Computed values

According to HSE06, BaIrIn₂ (space group R3m) (remark: doubtful: it includes the strain energy of another functional's geometry) has a formation energy from the elements of -0.37 eV/atom.
According to r2SCAN+rVV10, orthorhombic Ca₃GeO (001)/monoclinic HfSe₃ (001) has a work per unit area to separate the interface into two free surfaces of 1.39 J/m^2 and a minimum distance across the interface d_min of 2.97 Å.
According to r2SCAN+rVV10, ZrSnS₃ (space group Pnma) has an avg. Bader vol. (Zr) of 12.4 Å3, an avg. Bader vol. (Sn) of 24.4 Å3 and an avg. Bader vol. (S) of 27.7 Å3.
According to r2SCAN+U, FrCo(SO4)2 (space group P-1) has a Vzz(S) of -2.71 ×10²¹ V/m², an EFG asymmetry parameter η at the S site of 0.74, a S quadrupolar coupling magnitude of 4.54 MHz and a maximum sulfur nuclear quadrupole resonance (NQR) frequency of 2.47 MHz.
According to r2SCAN+rVV10, Ca₄AsAt₅ (space group C2/m) has a formation energy relative to the convex hull of 10 meV atom⁻¹, a theoretical density of 5.64 g/cc and a formation energy per atom including spin-orbit coupling of -1.460 eV/atom.
According to r2SCAN+rVV10, the (010) surface of beta-ReCl4 (space group P2/c) (ending in 2 Cl over 2 Cl) has a Cl surface-atom displacement along the outward normal, referenced to the slab center of 0.06 Å.
At the r2SCAN+D3(BJ) level, uzonite (As₄S₅) (remark: without LO-TO splitting) shows an ω_max(Γ) of 382 1/cm.
At the r2SCAN+U level, Na2LiCeI6 (space group R3) shows an abs(m_spin) on Ce (SOC) of 0.99 μ_B and a total spin magnetic moment with spin-orbit coupling of 0.98 μB per formula unit.
At the HSE06 + spin-orbit coupling level, n-type carriers in Cu₂MgTiSe₄ (space group I4̄2m) shows a highest power factor normalised by the relaxation time at 300 K with a Seebeck coefficient of magnitude no less than 100 microvolts per K of 7.8 ×10¹⁰ W/(m K² s).
According to PBEsol0, ZnO (space group F4̄3m) (under uniaxial strain of +2.4% in the [001] direction, other dimensions fixed) has a frequency of the lowest Γ-point optical mode (negative values denote imaginary frequencies) of 384.1 1/cm.
According to r²SCAN, BaCuGa2Si (space group Imm2) has an intraband plasma frequency of 4.16 eV, a Fermi velocity vF (rms) of 6.96 ×10⁵ m/s, a λ × ρ0 of 20.6 ×10⁻¹⁶ Ω m², an ωp,min of 3.10 eV, a Drude plasma energy (maximum over directions) of 4.83 eV and a ρλ product along the best axis of 15.2 ×10⁻¹⁶ Ω m².
According to r²SCAN, a neutral Cu vacancy (site 3 of 3) in CoCu₇ (space group I4/mmm) (Cu-rich limit, 32-atom supercell) has a formation energy of 1.27 eV.
According to PET-OMat (a learned potential that was trained on PBE), at its own relaxed structure and not DFT's, V₅Si₃ (space group I4/mcm) has a formation energy from the elements of -0.59 eV/atom. In experiments on V5Si3 (I4/mcm), the formation enthalpy is -472 kJ/mol (powder, calorimetry).
According to r2SCAN with HSE06 band edges, Eu on Ga's site in wurtzite GaN (space group P63mc) has a number of unpaired electrons in the 0 charge state of 6 and a number of unpaired electrons in the -1 charge state of 7.
According to r2SCAN+rVV10 with HSE06 band edges, I4/mmm In(001) on I-43d Bi4Ge3O12(100) (remark: this method failed a lab check: a barrier's change between two metals on one substrate) has a ΦBp of 3.07 eV.
According to r²SCAN, Ni₂CoS₄ (space group Imma) has an ε2^inter(0.5 eV) of 41, an ε2^inter(0.75 eV) of 24, an ε2^inter(1 eV) of 27, an ε2^inter(1.25 eV) of 28, an ε2^inter(1.5 eV) of 23 and an ε2^inter(2 eV) of 19.